DFT results

formula & space group & system & method & volume per atom [Å3/atom] & measured \\
\hline
C$_4$H$_{12}$Br$_4$FeAs & F$\bar{4}$3m, no. 216 & at 3 GPa & r2SCAN+D3(BJ) & 12.6 & - \\
Mg$_5$Ir$_3$ & Cmmm, no. 65 & - & r²SCAN & 15.6 & - \\
Zn2SnSiAs3P & P1 & - & BEEF-vdW & 23.8 & - \\
AlSe & R3m & - & r2SCAN+rVV10 & 25.0 & - \\
Rh$_2$H$_3$ & R$\bar{3}$c, no. 167 & - & r²SCAN & 7.4 & - \\
AsTe$_2$ & R$\bar{3}$m, no. 166 & - & r2SCAN+D3(BJ) & 27.5 & - \\
CaLaRu4P4 & Cmmm & - & PET-OMat-S (machine-learned potential) & 17.1 & - \\
Ag2PdO2 & Immm & - & revPBE+D3 & 13.5 & volume 13.56 Å³/atom (diffraction) \\
Cu4Se3 & I41/amd & - & MACE-MPA-0 (machine-learned potential) & 22.5 & - \\
Ni$_8$Sn$_3$ & C2/m, no. 12 & - & SevenNet-0 (machine-learned potential) & 13.2 & - \\
Cs6Cu2Si2Te7Se & Cm & - & r²SCAN & 41.7 & - \\
SrNpVO6 & P312 & - & r2SCAN+U & 14.6 & - \\
MgCdZn$_2$O$_4$ & I$\bar{4}$m2, no. 119 & +2% biaxial strain in the (001) plane & MACE-MPA-0 (machine-learned potential) & 11.3 & - \\
C$_8$H$_{19}$N$_2$O$_2$PS$_2$ & P$\bar{1}$, no. 2 & - & r2SCAN+rVV10 & 9.4 & - \\
Na2GeBr2Cl2 & Cmmm & - & HSE06 & 27.6 & - \\
gallium germanium telluride & C2/m, no. 12 & - & r2SCAN+rVV10+SOC & 27.7 & - \\
V$_6$RhGa & Pm$\bar{3}$, no. 200 & - & r²SCAN & 13.4 & - \\
NaAuGe$_2$Cl$_6$ & Pa$\bar{3}$, no. 205 & - & r²SCAN & 28.5 & - \\
Ag2SnBi & P4/mmm & - & r²SCAN & 23.3 & - \\
Pd$_5$Ag & C2/m, no. 12 & +2% biaxial strain in the (001) plane & r²SCAN & 15.6 & - \\
BaCu$_2$S$_2$ & P2$_1$/c, no. 14 & - & r²SCAN & 22.3 & BaCu2S2 (Pnma): volume 19.67 Å³/atom (diffraction) \\
SiSn & R-3m & +0.5% uniaxial strain along [0001] & r²SCAN & 27.2 & - \\
low-temperature phase manganese bismuth & - & - & r²SCAN & 24.3 & volume 24.50 Å³/atom (diffraction) \\
ScMg2Cu & I4/mmm & - & r²SCAN & 19.5 & - \\
Li$_2$ZnHfO$_4$ & I$\bar{4}$m2, no. 119 & - & r²SCAN & 9.8 & - \\
YScP$_2$ & P4/mmm, no. 123 & - & GGA-PBEsol & 20.1 & - \\
In$_2$PBi & I$\bar{4}$2d, no. 122 & - & AM05 & 31.2 & - \\
IrSi$_2$ & Fm$\bar{3}$m, no. 225 & - & HSE06 & 15.1 & - \\
CsKAsF$_6$ & P3m1, no. 156 & - & SevenNet-0 (machine-learned potential) & 19.2 & - \\
Ca$_2$WSeO$_8$ & P2/c, no. 13 & +2.25% uniaxial strain along [100] & HSE06 & 13.0 & - \\
SrBrI & C2/m, no. 12 & - & rVV10 & 40.9 & - \\
BaPt4B & Pnma & - & r²SCAN & 17.5 & - \\